Calculated properties

Q: What does r2SCAN+U give for MnSe2O6 [P21/c, #14]?
A: The net magnetic moment μ is 0.33 μB per atom.

Q: What does r2SCAN meta-GGA give for PdBaBr6 [R-3, #148]?
A: The calculated minimum direct energy gap is 0.99 eV.

Q: What does rev-vdW-DF2 give for Br incorporated on the Te sublattice (next to 6 Ge) in Ge2As2Te5 [P-3m1, #164] (1/20 substitution)?
A: The ΔE_sub is -0.41 eV.

Q: What does PET-OMAD-S (machine-learned potential) give for TaHfC2 [P4/nmm, #129]?
A: The E_f is -0.88 eV/atom.

Q: What does HSE06 hybrid DFT give for olivine FePO4 [Pnma, #62]?
A: The lowering of the HSE06 energy gap when all spins are set parallel is 0.42 eV and the HSE06 electronic gap with all magnetic moments aligned parallel is 2.91 eV.

Q: What does at 0 K, r2SCAN give for RbHSeO3 [P1, #1]?
A: The max. clamped EO coefficient rij is 7.13 pm/V, the clamped Pockels figure of merit n³r maximised over direction is 29.0 pm/V and the largest clamped electro-optic figure of merit n³r/ε with ε along the field is 4.79 pm/V.

Task: estimate the PET-OMAD-S (machine-learned potential) result for PbSnSeTe [R3m].
Answer: lowest zone-centre optic mode frequency (negative when imaginary) 39.66 1/cm

Q: What does r2SCAN+rVV10 give for FeCo2NiSe8 [P-1, #2]?
A: The volume per atom is 16.9 Å3/atom.

Task: estimate the r2SCAN meta-GGA result for TaTi2C3 [P-3m1].
Answer: ρ × λ parallel to the c axis 10.96 10⁻¹⁶ Ω m²

Q: What does r2SCAN meta-GGA give for gamma-FeO2H [Cmcm, #63]?
A: The net magnetic moment μ is 0.00 μB per atom.

Task: estimate the r2SCAN meta-GGA result for BiKO2 [C2/c, #15].
Answer: net magnetic moment μ 0.00 μB per atom

Q: What does PET-OMAD-S (machine-learned potential) give for BaSrCd4As4 [C2/m]?
A: The polycrystalline transverse sound velocity is 2.098 km/s and the elastic Debye temperature θD is 234.6 K.

Task: estimate the DFT (PBEsol) result for AlGaP2 [P-4m2, #115] ((110) plane strained biaxially by +3.6%).
Answer: a-axis length 3.859 Å, cell parameter along the c axis 5.643 Å, calculated density 3.143 g/cm3, average nearest-neighbour interatomic distance 2.390 Å, minimum first-shell distance around P 2.389 Å and d_max from P to its first coordination shell 2.391 Å

Q: What does r2SCAN meta-GGA give for Co3FeH [Pm-3m, #221]?
A: The net magnetic moment μ is 1.53 μB per atom.

Q: What does r2SCANh give for PdK2F6 [P-3m1, #164]?
A: The E_f is -2.35 eV/atom.
In experiments on it, the formation enthalpy is -2040 kJ/mol (at 298 K, by solution calorimetry).

Q: What does DFT (PBEsol) give for TlSr2Ba2 [I4/mmm, #139] (wavelength: 555, thickness: 10)?
A: The colour coordinate b* is -4, the CIELAB chroma is 5, the solar absorptance of a flat surface is 37 %, the T_vis (daylight, 10 nm thick film) is 43 %, the width of the hyperbolic energy window is 0.00 eV and the polarization-dependent reflectance difference (555 nm) is 0 points.